Calculated properties

We ran PET-OMAD-S+D3(BJ) (machine-learned potential) on trigonal CaZn2As2 (space group P-3m1) (at 2 GPa) and found that its V/N is 18.9 Å³/atom. When CaZn2As2 (P-3m1) at ambient pressure is measured, the volume is 21.03 Å³/atom (diffraction).
When SnGeBi4Te8 (space group C2/m) is calculated with rev-vdW-DF2, the orientationally averaged effective hole mass (harmonic average) is 0.084 m0.
When tetragonal Hf2Ni2GaBi (space group P-4m2) (no spin) is calculated with r2SCAN meta-GGA, the bulk modulus B0 is 134 GPa.
When cubic Cs2NaLuH6 (space group Fm-3m) is calculated with DFT (PBE), the net spin moment is 0.00 μ_B/atom.
When monoclinic Ti6Mn7H2 (space group C2/m) (double counting: fixed, kelvin: 600) is calculated with PBEsol+DMFT at 600 K with a fixed double counting, the share of the density of states projected onto magnetic ions at the poorer gap edge in dynamical mean-field theory (0 if there is no gap or a wide band sets it) is 0.0 %.
We ran r2SCAN+rVV10 on triclinic RbMoS2 (space group P-1) and found that its modulus of rigidity is 45 GPa and its modulus of elasticity in tension is 112 GPa.
When perovskite KTaO3 (-1.5% uniaxial strain along [001]) is calculated with DFT (PBEsol), the V/N is 12.6 Å³/atom. As measured, unstrained KTaO3 (Pm-3m) has a volume of 12.69 Å³/atom (298 K, diffraction).
We ran r2SCAN+rVV10 on tetragonal PbAl2S4 (space group I4) and found that its D_calc is 4.03 g/cc, its energy relative to competing phases is 31 meV per atom and its energy of cohesion is 4.37 eV per atom. In the lab, PbAl2S4 (tetragonal) shows a density of 4.17 g/cm³ (directly measured, not X-ray).
When rhombohedral YbBr3 (space group R-3) is calculated with r2SCAN+rVV10, the formation enthalpy is -1.87 eV per atom. Experimentally, it has a formation enthalpy of -775 kJ/mol (298 K).
We ran DFT (PBEsol) on tetragonal Pd2Cd2In (space group P4/mbm) and found that its thermal pressure coefficient at room temperature (PBEsol) is 3.85 MPa/K.
We ran r2SCAN meta-GGA on Zr2TlC MAX phase and found that its D_calc is 8.93 g/cc, its energy of cohesion is 6.02 eV per atom and its DOS at the Fermi level is 0.28 per eV per atom. Experiment gives it a density of 9.17 g/cm³ (M2AX (211 MAX phase), theoretical density from lattice parameters).
When hexagonal La3Th2Sn3C (space group P6_3/mcm) is calculated with r2SCAN+rVV10, the net spin moment is 0.00 μ_B/atom.
We ran r2SCAN meta-GGA on hexagonal ScMgPd (space group P-62m) and found that its net spin moment is 0.00 μ_B/atom.
When RbAgTe (space group Pnma) is calculated with HSE06+D3, the calculated VBM–CBM gap is 1.55 eV.
We ran r2SCAN meta-GGA on cubic Cs2BeCoO4 (space group F-43m) and found that its Js is 0.00 T.
We ran HSE06 hybrid DFT on a (100)-oriented monoclinic YAl4N5 surface (space group C2/m) (13.0 Å film) and found that its calculated VBM–CBM gap is 1.26 eV.
We ran r2SCAN meta-GGA on tetragonal Sr5Ag2O8 (space group I4/mmm) and found that its net spin moment is 0.00 μ_B/atom.
We ran DFT (PBE) on B33 TiNi (space group Cmcm) and found that its bulk modulus B0 is 154 GPa. As measured, TiNi (B2, Pm-3m) has a bulk modulus of 140 GPa.
When rhombohedral AgCuGa2O4 (space group R-3m) is calculated with r2SCAN meta-GGA, the D_calc is 6.81 g/cc, the energy relative to competing phases is 31 meV per atom and the energy of cohesion is 4.44 eV per atom.
When Cs2Mg2W3O12 (space group P213) is calculated with r2SCAN+U, scaled to measurement, the Mn²⁺ emission energy (r2SCAN+U) is 1.75 eV.
When CsCl-type LiAg (space group Pm-3m) is calculated with DFT (PBEsol), the V/N is 15.0 Å³/atom. When it is measured, the volume is 15.90 Å³/atom (diffraction).
We ran r2SCAN, quasi-harmonic to first order on orthorhombic CaSiP2 (space group P2_12_12_1) and found that its αc (300 K, r²SCAN) is 7.6 ppm/°C.
We ran HSEsol on monoclinic CsBeAs (space group C2/m) and found that its net spin moment is 0.00 μ_B/atom.
We ran PET-MAD-S 1.6 (machine-learned potential) on zinc-blende BP (space group F-43m) (-1% uniaxial strain along [110]) and found that its V/N is 11.6 Å³/atom. As measured, unstrained BP (F-43m) has a volume of 11.77 Å³/atom (diffraction).